[r2SCAN+rVV10 with independent particles and G0W0's gap, at 1064 nm] LiBaSb [P63/mmc]: birefringence at 1064 nm, if that lies below the direct gap = 0.175, refractive index at 1064 nm, if that lies below the direct gap = 2.92
[vdW-DF3-opt2] Bi2As [P-3m1]: density = 8.37 g/cm³, energy above competing phases = 119 meV/atom, states at Fermi level = 0.28 per eV per atom
[Boltzmann equation in PET-OMAD (on a structure that the potential relaxed and DFT didn't)] CuLiO2 [C2/m], temperature: 300: mean lattice thermal conductivity at 300 K by the Boltzmann equation in a learned potential = 13.00 W/(m K), lattice thermal conductivity in its best direction at 300 K by the Boltzmann equation in a learned potential = 28.10 W/(m K), lattice thermal conductivity in its worst direction at 300 K by the Boltzmann equation in a learned potential = 4.80 W/(m K), ratio of the best direction's lattice thermal conductivity to the worst's at 300 K by the Boltzmann equation in a learned potential = 5.82, mean lattice thermal conductivity with one isotope of each element at 300 K by the Boltzmann equation in a learned potential = 13.20 W/(m K), mean width of the phonons, as a share of their frequency, at 300 K by the Boltzmann equation in a learned potential = 4.1 %
[an independent-particle absorption spectrum (r2SCAN+rVV10, shifted to HSE06's gap)] ScCl2F [Immm]: birefringence at 589 nm = 0.242, refractive index at 589 nm = 1.80, calculated height of the onset of absorption above the band gap = 0.23 eV
[r²SCAN] In3Sc5 [R-3m]: density = 5.11 g/cm³, energy above competing phases = 80 meV/atom, cohesive energy = 3.83 eV/atom, states at Fermi level = 0.73 per eV per atom
[PET-OMat-S (machine-learned potential)] MoTiSi [P3m1]: lowest optical phonon at the zone centre (negative if imaginary) = 155.1 cm⁻¹
[GGA-PBEsol] ordered Mg0.5Zn0.5O [R3m], neutral O vacancy defect (next to 1 Mg and 3 Zn), 28-atom cell: calculated widest gap near the Fermi level = 2.082 eV, calculated gap between filled and empty levels = 2.082 eV; vs lab value: Mg0.5Zn0.5O (alloy): band gap = 4.5 eV (film)
[r²SCAN] CuPd6FeMn2 [I-4m2]: net moment = 0.0 μB/atom
[WC] InAu(110) slab [P4/mmm], 15.6 Å film: calculated band gap = 0.0 eV; vs lab value: bulk InAu (phase not stated): band gap = 0 eV (a metal, no gap)
[GGA-PBE] Sn2Y3Ca3 [Pmmm]: volume = 30 Å³/atom
[r2SCAN+U] Cr2Sr7O11 [I4/mmm]: density = 5.18 g/cm³, energy above competing phases = 30 meV/atom, states at Fermi level = 0.25 per eV per atom
[vdW-DF-cx] 3R-tantalum disulfide [R3m]: volume = 19 Å³/atom; vs lab value: TaS2 (Fmm2): volume = 35.06 Å³/atom (diffraction)
[r2SCAN+D3(BJ)] zincblende aluminum arsenide, -0.75% biaxial strain in the (110) plane: energy relative to the unstrained cell = 1.360 meV/atom, mean in-plane stress, positive in tension = -1.259 GPa
[LDA] Na4H3Cl [Pm-3m]: energy of formation = -0.7 eV/atom
[HSE] LaKO2 [P63/mmc]: calculated least direct gap = 4.69 eV
[r²SCAN] strontium dodecahydro-closo-dodecaborate (SrB12H12) [P31c]: density = 1.55 g/cm³, energy above competing phases = -150 meV/atom, cohesive energy = 4.55 eV/atom
[GGA-PBEsol] PdAl [P213]: electron-phonon coupling constant λ = 0.201, electrons' mean free path at 300 K = 15.11 nm
[r²SCAN] cubic rubidium germanium iodide: volume = 41 Å³/atom; vs lab value: volume = 43.07 Å³/atom (diffraction)
[r²SCAN] Zn6Cd2Rh9Ba2 [R-3m]: net moment = 0.0 μB/atom
[strained cells' levels (r2SCAN, without spin-orbit coupling)] NaCl-type barium telluride, temperature: 300, bands: hse06, carriers: electrons, doping: 19: electrons' deformation potential = 3.6 eV
[GGA-PBEsol] LiCoSe2 [R-3m]: calculated band gap = 0.4 eV
[a learned potential, quasi-harmonic to first order, on a structure that the potential relaxed and DFT didn't] BaNaSi2O6 [Fm-3m]: thermal expansion along c at 300 K by a learned potential = 13.0 10⁻⁶/K
[r²SCAN] MgNi3O6 [R3]: calculated band gap = 0.8 eV
[r²SCAN] tantalum carbide (TaC) [P-62m], on the lattice of TaN: density of states within about 0.2 eV of the Fermi level = 0.577 states/eV per atom, Drude plasma energy (mean over directions) = 2.980 eV, Drude plasma energy (in the basal plane) = 2.885 eV, Drude plasma energy (along c) = 3.162 eV, resistivity times mean free path, ρλ (mean over directions) = 12.84 10⁻¹⁶ Ω m², resistivity times mean free path, ρλ (in the basal plane) = 14.20 10⁻¹⁶ Ω m²; vs lab value: unstrained TaC (Fm-3m): plasma energy = 7.9 eV (fit to optical phase data)